formula  symmetry  case  functional  remark  result  experimental value
NbIn5Al  #63  -  r²SCAN  -  ρ 7.00 g/cc; cohesive energy of the solid 3.21 eV per atom; total DOS at the Fermi energy 0.48 per eV per atom  -
Al0.8125Ga0.1875P0.8125Sb0.1875/AlAs0.625P0.375 heterojunction on AlAs0.625P0.375(001)  -  -  HSE06 with spin–orbit coupling  -  barrier height for electrons going from the first layer to the second layer 0.032 eV; barrier height for holes going from the first layer to the second layer 0.281 eV; theoretical Eg(first layer) 1.713 eV; theoretical Eg(second layer) 2.026 eV  -
Cu12ZnAl3  #123  -  r²SCAN  -  ⟨V_Bader⟩(Cu) 13.3 Å3; ⟨V_Bader⟩(Zn) 11.7 Å3; ⟨V_Bader⟩(Al) 7.2 Å3  -
Rh5Pt3  P4/mmm  -  r²SCAN  -  SOC-corrected cohesive energy 5.24 eV per atom  -
Th2IrI2  #12  -  r2SCAN+rVV10  -  DOS at the Fermi level (SOC included) 0.57 per eV per atom  -
ZnAl  #194  -  r2SCAN, for the best-conducting or the mean polarisation  -  energy of the first plasmon for the polarisation of highest conductivity or averaged over polarisations 14.69 eV  -
HfZr2Ni4Si4  #71  -  r²SCAN  -  formation energy from the elements -0.88 eV per atom  -
Zr3IrZn2  #164  -  r²SCAN  -  maximum ρλ over the transport axes 18.6 ×10⁻¹⁶ Ω m²  -
Sc(TeO3)F  #52  H in an interstitial position  HSE  -  (0/1+) charge transition level above the VBM 3.34 eV; (0/1+) charge transition level below the CBM 1.25 eV; (1-/0) charge transition level above the VBM 3.39 eV; (1-/0) charge transition level below the CBM 1.20 eV  -
CsRb2MnO4  #82  -  PET-OMat-S (machine-learned potential)  without LO-TO splitting  highest optical phonon frequency at Γ 723 cm-1  -
Zn2SiGePAs3  #1  -  r²SCAN  without LO-TO splitting  highest optical phonon frequency at Γ 444 cm-1  -
R32 Ni3Se2(10-11) on I4/mmm Ba4As2O(001)  -  -  r2SCAN+rVV10  -  shortest interatomic distance across the interface 2.25 angstrom; interface dipole potential 1.36 eV  -
La5Sn3  #193  -  r²SCAN  -  bulk modulus 48 GPa  -
HfZr2TiN  P4/mmm  -  r²SCAN  -  magnitude of the Zr quadrupole coupling constant 52.8 MHz; maximum zirconium nuclear quadrupole resonance (NQR) frequency 15.8 MHz; Vzz at the Ti nucleus 0.60 ×10²¹ V/m²; asymmetry parameter η of the Ti EFG tensor 0.00; magnitude of the Ti quadrupole coupling constant 3.61 MHz; maximum titanium nuclear quadrupole resonance (NQR) frequency 0.774 MHz  -
YNbN2  #194  electron transport  r2SCAN with spin–orbit coupling  The undoped crystal's own electrons and holes change the coefficient by 10 μV/K or more up to 10¹⁹ per cm³ at 300 K, up to 10¹⁹ at 600 K and up to 10²⁰ at 900 K, and the second set's often at heavier doping and lower temperature too. Those values, of which some even have their sign reversed, hang on the gap, and on giving electrons and holes the same relaxation time. r2SCAN usually makes a gap too narrow. HSE06 gives these bands a gap of 0.35 eV  thermopower at room temperature for a doping level of 1e+19 cm⁻³ -234 μV/K; thermopower at room temperature for a doping level of 1e+20 cm⁻³ -109 μV/K; thermopower at room temperature for a doping level of 1e+21 cm⁻³ -34 μV/K  -
Mg3Pt2AuGa3  P-62m  -  r²SCAN  -  interband part of Im ε(ω) at a photon energy of 3 eV 5.7; interband part of Im ε(ω) at a photon energy of 5 eV 5.6  -
Ni3AgSn3  #8  -  WC  -  average DOS within approximately ±0.2 eV of the Fermi level 0.526 states/eV per atom  -
Cs2PbCl2F2  I4/mmm  -  HSE  -  theoretical E_gap 4.36 eV  -
Sc2Mo3O12  Pbcn  Sc on Mo's site, site 8d at 0.14 0.4 0.38, in the growth that favours it most  r2SCAN with HSE06 band edges  -  formation energy at the VBM for charge state -3 15.01 eV  -
V7Mo2  #12  -  r²SCAN  -  second-order elastic constant C46 -4.1 GPa  -
m-ZrO2  -  Cl-vacancy pair (Cl_O–V_Zr)  HSE  Cl_O–v_Zr can rearrange into a lower defect; shallow levels aren't counted  most negative stable charge state -3 e  -
amorphous In0.66Sn0.34O1.67  -  -  r2SCAN+rVV10  a learned potential made the glass  minimum thermal conductivity κ_min at room temperature from the Cahill model 0.88 W/(m·K); high-T Cahill-Watson-Pohl minimum thermal conductivity 0.98 W/(m·K); longitudinal wave velocity 4.92 km/s; vT 2.44 km/s  -
MnCuZn6  #123  -  r²SCAN  -  bulk modulus 106 GPa  -
Ti2Cu3  #63  -  GGA-PBEsol  -  mean atomic volume 13.4 A^3/atom  Ti2Cu3 (I4/mmm): volume = 13.77 Å³/atom (diffraction)